Simulation summary

When Pd₆PtBi₂ (C2/m) is calculated with r²SCAN, the interband ε2 (0.5 eV) is 100, the interband ε2 (0.75 eV) is 55, the interband ε2 (1 eV) is 43, the interband ε2 (1.25 eV) is 35, the interband ε2 (1.5 eV) is 30 and the interband ε2 (2 eV) is 21.

We ran HSE on TiZr₂Zn₃ (P4/mmm) and found that its volume is 17.4 Å³/atom.

We ran r²SCAN on NaAcTi₂O₆ (Imm2) and found that its mean electron mass is 0.85 m_e.

We ran r²SCAN-L on rock-salt mercuric sulfide and found that its volume is 21.6 Å³/atom. In the lab, HgS (F-43m) shows a volume of 25.05 Å³/atom (diffraction).

We ran MACE-MPA-0 (machine-learned potential) on Ga4B2As3Sb3 (P3m1) (+1.5% biaxial strain in the (0001) plane, other dimensions held) and found that its lowest optical phonon at the zone centre (negative if imaginary) is 29.19 cm⁻¹.

When PbBi2Te4 on BiTeBr is calculated with r²SCAN+rVV10 (remark: unreliable, as it has next to no gap), the binding energy is 11.11 meV/Å² and the spacing is 3.452 Å.

When HfNiRuAl (F-43m) is calculated with r²SCAN, the site moments (Ni) is 0.35 μB and the site moments (Ru) is 0.17 μB.

We ran HSE06 + SOC on electrons in InAlSb2 (R3m) and found that its highest power factor over relaxation time (with a coefficient of at least 100 microvolt per K, 300 K) is 9.2 ×10¹⁰ W/(m K² s), its highest power factor over relaxation time (with a coefficient of at least 100 microvolt per K, 600 K) is 34 ×10¹⁰ W/(m K² s) and its highest power factor over relaxation time (with a coefficient of at least 100 microvolt per K, 900 K) is 86 ×10¹⁰ W/(m K² s).